According to DFT-PBEsol, AgGaSr2 (P4/mmm, #123) has a volume of 28 Å³/atom.
According to MACE-MPA-0 (machine-learned potential), CoGaGeSc2 (C2/m, #12) (uniaxial [100] strain of -4.5%) has a volume of 17 Å³/atom.
At the PET-MAD-S 1.6 (machine-learned potential) level, Ti2VC2Si (P3m1) shows a volume of 12 Å³/atom.
At the hybrid DFT (HSE06) level, Nb8Au (I4/mmm) (+1% biaxial strain in the (001) plane) shows a volume of 18 Å³/atom.
At the DFT (r2SCAN) level, NSnTi3 (Cmcm, #63) shows a volume of 15 Å³/atom.
At the DFT (r2SCAN) level, AgIn6La (P4/mmm, #123) shows a volume of 26 Å³/atom.
According to PET-OMat-S (machine-learned potential), AlC3NSi3 (Pm, #6) has a volume of 11 Å³/atom.
According to HSE06+D3, CB4Cl6O (R3m) (at 1.5 GPa) has a volume of 20 Å³/atom. Experimentally, CB4Cl6O (R3m) at ambient pressure has a volume of 22.69 Å³/atom (292 K, diffraction).